Within r2SCAN, AuPSi [R3m] is found to have a density ρ of 6.98 g cm⁻³, an energy above the lowest-energy combination of other phases of -115 meV per atom and a cohesive energy of 4.06 eV per atom.
Experimentally, BaZrO3 (Pm-3m) has a density of 6.24 g/cm³ (cubic perovskite). cubic BaZrO3 [Pm-3m] was studied in r2SCAN, where its density ρ equals 6.17 g cm⁻³ and its energy above the lowest-energy combination of other phases equals -69 meV per atom.
Within r2SCAN+rVV10 with independent particles and HSE06's gap, where absorption reaches 1 per μm, Ag$_{3}$LiTe$_{4}$ [Pnma] (remark: by direct transitions alone, 0.07 eV above the indirect gap) is found to have a photon energy at which the absorption coefficient reaches 1 μm⁻¹ of 1.03 eV.
Within a test of r2SCAN+rVV10's magnetic order (no splitting calculated), hauerite (MnS2) [Pa-3] is found to have a HSE06-calculated average altermagnetic (AM) splitting of opposite-spin bands of 0.000 eV.
Bi$_{2}$InNaO$_{6}$ [R3] (temperature: 300) was studied in Boltzmann equation in PET-MAD, on a structure that the potential relaxed and DFT didn't, where its mean lattice thermal conductivity κ$_{L}$ at 300 K (BTE, machine learning potential) equals 3.11 W m⁻¹ K⁻¹, its highest principal lattice thermal conductivity at 300 K from the Peierls–Boltzmann equation with a machine-learned force field equals 3.30 W m⁻¹ K⁻¹, its smallest eigenvalue of κ$_{lat}$ (ML potential, phonon BTE, T = 300 K) equals 2.72 W m⁻¹ K⁻¹, its ratio of maximum to minimum directional lattice thermal conductivity at 300 K from the Boltzmann transport equation with a machine learning interatomic potential equals 1.21, its Tr(κ$_{L}$)/3 of the isotope-pure crystal at 300 K from the phonon Boltzmann equation with an ML interatomic potential equals 3.11 W m⁻¹ K⁻¹ and its average phonon linewidth-to-frequency ratio at 300 K from the Boltzmann transport equation with a machine-learned interatomic potential equals 3.6 %.
Within r2SCAN+U, Ac$_{2}$MnNiO$_{6}$ [R$\bar{3}$] is found to have a net magnetization of 0.48 T.
Within r2SCAN, LiLaSbAs [P4/nmm] is found to have a ΔH$_{f}$ of -1.2 eV per atom.
Bi$_{2}$Cs$_{2}$Sn [Ibam] was studied in r2SCAN, where its total magnetic moment per atom equals 0.0 μB per atom.
Within HSE06, LuBiO2Cl2 [R3m] is found to have a calculated energy gap of 4.5 eV.
Within B3LYP, InScN2 [P-4m2] is found to have a calculated energy gap of 2.7 eV.
Within r2SCAN, boron nitride [Fmm2] (at 2 gigapascals) is found to have an average electron effective mass of 0.45 mₑ.
Sr2ZnP2 [Ibam] was studied in HSE06, where its calculated smallest valence-to-conduction band separation at the same k-point equals 1.72 eV.
Within r2SCAN, In$_{2}$N$_{4}$ScY [I$\bar{4}$m2] is found to have a cell length a of 4.733 Å, a lattice constant c of 9.242 Å, a density ρ of 6.731 g cm⁻³ and an average nearest-neighbor distance ⟨d$_{NN}$⟩ of 2.279 Å.
ThHfN2Te [I4mm] was studied in HSE06, where its calculated smallest valence-to-conduction band separation at the same k-point equals 2.31 eV, its density ρ equals 9.65 g cm⁻³ and its energy above the lowest-energy combination of other phases equals 94 meV per atom.
As measured, ZnO (P63mc) has a highest zone-centre phonon of 552 cm⁻¹ (the silent B1 mode, at 10 K, by inelastic neutron scattering, on a single crystal). wurtzite zinc monoxide [P6$_{3}$mc] (at 4 gigapascals) was studied in PET-OMAD-S (machine-learned potential) (remark: without LO-TO splitting), where its ω$_{max}$(Γ) equals 546 cm⁻¹.
K$_{2}$O$_{7}$Zr$_{3}$ [P2$_{1}$/m] was studied in r2SCAN+rVV10, where its V/N equals 16 Å³ per atom.